Simulation summary

WS2 (space group P-6m2), F substitutional on S (F_S), 2h site at (1/3, 2/3, 0.08), under growth conditions most favorable to the defect
functional: r²SCAN+rVV10 with HSE06 band edges
formation energy in the +1 charge state with the Fermi level at the valence band maximum: 1.07 eV
formation energy in the 0 charge state with the Fermi level at the valence band maximum: 1.83 eV
formation energy in the -1 charge state with the Fermi level at the valence band maximum: 3.24 eV

K4AgMg3F12 (space group Im-3m)
functional: DFT (r2SCAN)
electron effective mass: 24.00 m_0

ilmenite-type MnGeO3
functional: hybrid DFT (HSE06)
calculated electronic band gap: 3.6 eV

YScZn (space group I4mm)
functional: DFT (r2SCAN)
mean atoms-in-molecules (AIM) charge on Y: 0.95 e
mean atoms-in-molecules (AIM) charge on Sc: 0.83 e
mean atoms-in-molecules (AIM) charge on Zn: -1.74 e

NiWO4 (space group P2/c)
functional: r²SCAN+rVV10
μ_spin(Ni): 1.63 μB
experimental value: ordered moment = 2.25 μB (single crystal, for Ni, single-crystal neutron diffraction)

LiB6C (space group Amm2)
functional: DFT (r2SCAN)
r2SCAN electronic dielectric constant: 7.10

pyrite-type PbO2, V_O migration, path: the easiest
functional: r²SCAN on a learned potential's paths
migration energy: 0.35 eV

Ag2SeBr5 (space group Cmcm)
functional: hybrid DFT (HSE06)
calculated electronic band gap: 0.0 eV

TlAgHg2S4 (space group I-42m)
functional: r²SCAN+rVV10
formation energy per atom: -0.2 eV atom⁻¹

Au4Ga3Sn3 (space group P3m1)
functional: DFT (r2SCAN)
calculated SOC-corrected band gap: 0.00 eV

Li5La5Si4N12 (space group P-4b2), Zr substitutional on La (Zr_La), crystallographic site 2d, (x, y, z) = (0, 0.5, 0.5)
functional: r²SCAN with HSE06 band edges
remark: further charges may be stable
full width at half maximum of the emission band at room temperature for hole capture at charge 0: 0.66 eV

RbNaZn3O4 (space group Cm)
functional: DFT (r2SCAN)
hole effective mass along the b axis: 1.2 m_0
hole effective mass mh* at 14° from [100]: 12 m_0
m* of holes at 14° from the normal to (001): 28 m_0

TlBaUS4 (space group I4mm)
functional: r²SCAN+rVV10
calculated electronic band gap: 1.1 eV

AlB2-type CaGa2 (space group P6/mmm)
functional: DFT (r2SCAN)
formation energy per atom: -0.6 eV atom⁻¹
experimental value: CaGa2 (P63/mmc): formation enthalpy = -116 kJ/mol (at 298 K, by liquid-gallium solution calorimetry)

α-quartz SiO2 (space group P3221), Au interstitial (Au_i), at the allowed chemical potentials that minimize its formation energy
functional: r²SCAN with HSE06 band edges
remark: further charges may be stable
defect formation energy E^f for a mid-gap Fermi level: 4.20 eV

SrRuGe3 (space group I4mm)
functional: DFT (r2SCAN)
electronic density of states near the Fermi level (within about 0.2 eV): 0.533 states/eV per atom
orientationally averaged unscreened plasma frequency: 3.928 eV
in-plane Drude plasma frequency: 4.006 eV
Drude plasma energy ħω_p along the c axis: 3.769 eV
product of resistivity and electron mean free path, averaged over directions: 16.53 10⁻¹⁶ Ω m²
in-plane ρ0 × λ (⊥ c): 15.85 10⁻¹⁶ Ω m²